First-principles data

Formula, Symmetry, System, Method, Result, experimental value
orthorhombic Co2PdAl4, "Imm2, no. 44", -, GGA-PBEsol, density of states within about 0.2 eV of the Fermi energy 0.510 states/eV per atom; arithmetic mean of the Voigt and Reuss shear moduli 52.73 GPa; Young's modulus E in the Hill approximation 141.0 GPa; Poisson's ratio (Hill) 0.337; polycrystalline longitudinal sound velocity 5.985 km/s; transverse acoustic velocity vT in polycrystalline form 2.966 km/s, -
HfNi3, Pmmn, -, HSE06, density of states within about 0.2 eV of the Fermi energy 0.283 states/eV per atom; arithmetic mean of the Voigt and Reuss shear moduli 76.98 GPa; Young's modulus E in the Hill approximation 203.4 GPa; Poisson's ratio (Hill) 0.322; polycrystalline longitudinal sound velocity 5.028 km/s; transverse acoustic velocity vT in polycrystalline form 2.579 km/s, -
Ti2MnIr2NiAl2, P-4m2, -, HSE06, density of states within about 0.2 eV of the Fermi energy 0.257 states/eV per atom, -
tetragonal Ti2NiAu, "P4mm, no. 99", "biaxially strained by +2.4% in the (100) plane, cell otherwise fixed", SCAN+rVV10, density of states within about 0.2 eV of the Fermi energy 0.771 states/eV per atom; average band velocity magnitude at EF 2.828 10⁵ m/s, -
RuCuZn2, -, "(110) thin film, approx. thickness 8 Å, Pd instead of the outermost Cu", AM05, density of states within about 0.2 eV of the Fermi energy 0.867 states/eV per atom, -
HfZrAg, I4mm, "(100) surface, 8.0 Å film", GGA-PBEsol, density of states within about 0.2 eV of the Fermi energy 1.041 states/eV per atom, -
AlB2-type chromium diboride, -, "biaxially strained by +3% in the (0001) plane, cell otherwise fixed", PBEsol+SOC, density of states within about 0.2 eV of the Fermi energy 0.969 states/eV per atom; maximum atom-resolved spin moment 0.711 μ_B; magnitude of the largest atomic orbital magnetic moment 0.023 μ_B, "unstrained CrB2 (hexagonal C32 (AlB2-type), P6/mmm): ordered moment = 0.5 μB (single crystal, for Cr, neutron scattering)"
trigonal InAl2P2Sb, "P3m1, no. 156", -, WC, density of states within about 0.2 eV of the Fermi energy 0.129 states/eV per atom, -